Computed values

With r²SCAN+rVV10, we obtain for rock-salt LaTe a mean atomic volume of 33.7 Å³/atom. In experiments on LaTe (Fm-3m), the volume is 32.91 Å³/atom (diffraction).